First-principles data

Formula	Space group	Case	Method	Remark	Result	expt.
SrPdAl	Cmcm	-	DFT-r2SCAN	-	energy of formation -0.63 eV/atom	-
hexagonal TlLaSe₂	P6₃/mmc	-	HSEsol	-	theoretical band gap 1.78 eV	-
orthorhombic KCuZrSe₃	Cmcm	-	DFT-HSE06	-	theoretical band gap 0.98 eV	band gap = 0.9 eV (powder, diffuse reflectance)
trigonal Rb₂HfF₆	P3̄m1	-	r²SCAN+rVV10	without LO-TO splitting	top optical phonon 594 cm-1	-
tetragonal Pt₄Cd₂Si	P4/mmm	-	DFT-r2SCAN	-	volume 16.3 Å³/atom	-
triclinic ICl₃	P1̄	-	r²SCAN+D4	-	static permittivity 6.2	-
nantokite (CuCl)	-	-	r²SCAN, of the electrons alone, at long wavelengths	-	birefringence 0.000; refractive index 2.127	refractive index = 1.996 (single crystal, at 535 nm, 298 K)
rhombohedral MoSTe	R3m	atomically thin sheet, 2-layer stack	DFT (LDA)	-	cleavage energy 0.40 J/m2	-